wurtzite AlAs by PBEsol → lowest optical phonon at the zone centre (negative if imaginary) 67.02 cm⁻¹, mean lattice thermal conductivity at 300 K 61.17 W/(m K), lattice thermal conductivity across the c axis at 300 K 60.78 W/(m K), lattice thermal conductivity along the c axis at 300 K 61.94 W/(m K), mean lattice thermal conductivity at 300 K with a single isotope of each element 61.17 W/(m K); vs experiment: AlAs (sphalerite, F-43m): thermal conductivity = 84 W/(m K) (300 K); AlAs (zincblende, F-43m): thermal conductivity = 91 W/(m K) (298 K)
D03 Cu3Al by PBEsol → lowest optical phonon at the zone centre (negative if imaginary) 161.6 cm⁻¹
Zr2As2S [P-3m1, trigonal] by PBEsol → lowest optical phonon at the zone centre (negative if imaginary) 54.35 cm⁻¹
ScAl3N4 [P3m1] by PBEsol → lowest optical phonon at the zone centre (negative if imaginary) 119.6 cm⁻¹, mean lattice thermal conductivity at 300 K 91.51 W/(m K), lattice thermal conductivity across the c axis at 300 K 115.6 W/(m K), lattice thermal conductivity along the c axis at 300 K 43.25 W/(m K), mean lattice thermal conductivity at 300 K with a single isotope of each element 91.58 W/(m K)
WVGeSi3 [P4mm, tetragonal] by PET-OMat-S (machine-learned potential) → lowest optical phonon at the zone centre (negative if imaginary) 140.0 cm⁻¹
Al3NP2 [P3m1] by LDA → lowest optical phonon at the zone centre (negative if imaginary) 88.16 cm⁻¹
Ti2NbMoAl12 [Pmmm, orthorhombic] by PET-OMAD-S (machine-learned potential) → lowest optical phonon at the zone centre (negative if imaginary) 138.5 cm⁻¹
CaMg2Sb2 [P-3m1, trigonal], (0001) plane strained biaxially by -0.5% by PBEsol → lowest optical phonon at the zone centre (negative if imaginary) 78.19 cm⁻¹, mean lattice thermal conductivity at 300 K 5.203 W/(m K), lattice thermal conductivity across the c axis at 300 K 5.162 W/(m K), lattice thermal conductivity along the c axis at 300 K 5.285 W/(m K), mean lattice thermal conductivity at 300 K with a single isotope of each element 5.261 W/(m K); vs experiment: unstrained CaMg2Sb2 (P-3m1): thermal conductivity = 4.55 W/(m K) (polycrystal, 295 K, laser flash)
TaNbMo2 [Cmm2, orthorhombic] by PET-OMAD-S (machine-learned potential) → lowest optical phonon at the zone centre (negative if imaginary) 88.39 cm⁻¹
HfMoN2 [P-6m2, hexagonal] by PBEsol → lowest optical phonon at the zone centre (negative if imaginary) 95.85 cm⁻¹
CdHgS2 [R3m, rhombohedral], +1% axial strain in the [11-20] direction by r2SCAN+D4 → lowest optical phonon at the zone centre (negative if imaginary) 27.59 cm⁻¹
tetragonal BaO2 by PBEsol → lowest optical phonon at the zone centre (negative if imaginary) 163.6 cm⁻¹
TiTaVC2 [R3m, rhombohedral] by PET-OMAD-S (machine-learned potential) → lowest optical phonon at the zone centre (negative if imaginary) 135.2 cm⁻¹
CdZnS2 [P3m1] by PBEsol → lowest optical phonon at the zone centre (negative if imaginary) 35.93 cm⁻¹
HfNb2C [P63/mmc, hexagonal] by PBEsol → lowest optical phonon at the zone centre (negative if imaginary) -59.28 cm⁻¹
AlB2-type VB2, +0.75% axial strain in the [11-20] direction by PET-OMAD-S (machine-learned potential) → lowest optical phonon at the zone centre (negative if imaginary) 458.3 cm⁻¹
CsO3Br [R3m, rhombohedral] by PBEsol → lowest optical phonon at the zone centre (negative if imaginary) 72.43 cm⁻¹
CaF2-type CoSi2, -0.75% axial strain in the [001] direction by PBE+rVV10L → lowest optical phonon at the zone centre (negative if imaginary) 327.3 cm⁻¹
PbHgO2 [R-3m, rhombohedral], in the unit cell of BaHgO2 by r2SCAN → lowest optical phonon at the zone centre (negative if imaginary) -52.72 cm⁻¹
HfTiGe2Si2 [F222, orthorhombic] by PET-MAD-S 1.6 (machine-learned potential) → lowest optical phonon at the zone centre (negative if imaginary) 102.5 cm⁻¹
rock-salt SrTe [Fm-3m, cubic], (001) plane strained biaxially by -0.8% by PBEsol → lowest optical phonon at the zone centre (negative if imaginary) 116.5 cm⁻¹, mean lattice thermal conductivity at 300 K 10.04 W/(m K), lattice thermal conductivity across the c axis at 300 K 10.53 W/(m K), lattice thermal conductivity along the c axis at 300 K 9.056 W/(m K), mean lattice thermal conductivity at 300 K with a single isotope of each element 10.35 W/(m K)
YGaN2 [P-4m2], at 7.5 GPa by PBEsol → lowest optical phonon at the zone centre (negative if imaginary) 161.5 cm⁻¹
β-Li3Sb, +5.4% shear deformation between [001] and [110] by PBEsol → lowest optical phonon at the zone centre (negative if imaginary) 153.2 cm⁻¹
tetragonal LaC2 [I4/mmm, tetragonal] by PBEsol → lowest optical phonon at the zone centre (negative if imaginary) 288.1 cm⁻¹
alpha-Sn, +3% biaxial strain parallel to (001), zero out-of-plane strain by MACE-MPA-0 (machine-learned potential) → lowest optical phonon at the zone centre (negative if imaginary) 153.1 cm⁻¹
BN [F-43m, cubic], (001) plane strained biaxially by -3% by SevenNet-0+D3(BJ) (machine-learned potential) → lowest optical phonon at the zone centre (negative if imaginary) 803.9 cm⁻¹
hexagonal La2O2S [P-3m1, trigonal], (11-20) plane strained biaxially by +1.2% by optB88-vdW → lowest optical phonon at the zone centre (negative if imaginary) 99.83 cm⁻¹
Cu2RhPt [I4/mmm] by r2SCAN → lowest optical phonon at the zone centre (negative if imaginary) 101.6 cm⁻¹
tetragonal rutile SnO2, (001) plane strained biaxially by -3% by PBEsol → lowest optical phonon at the zone centre (negative if imaginary) 64.64 cm⁻¹, mean lattice thermal conductivity at 300 K 32.86 W/(m K), lattice thermal conductivity across the c axis at 300 K 29.73 W/(m K), lattice thermal conductivity along the c axis at 300 K 39.12 W/(m K), mean lattice thermal conductivity at 300 K with a single isotope of each element 34.23 W/(m K); vs experiment: unstrained SnO2 (P42/mnm): thermal conductivity = 30.4 W/(m K) (328 K), thermal conductivity = 98 W/(m K) (along c, 300 K); unstrained SnO2 (rutile, P42/mnm): thermal conductivity = 55 W/(m K) (in the basal plane)
calcite CaCO3 [R-3c, rhombohedral] by PBEsol → lowest optical phonon at the zone centre (negative if imaginary) 98.34 cm⁻¹
TiS [P-6m2, hexagonal] by GFN1-xTB (tight binding) → lowest optical phonon at the zone centre (negative if imaginary) 244.6 cm⁻¹
L12 PdCu3, (001) plane strained biaxially by -0.8% by MEAM (force field) → lowest optical phonon at the zone centre (negative if imaginary) 122.5 cm⁻¹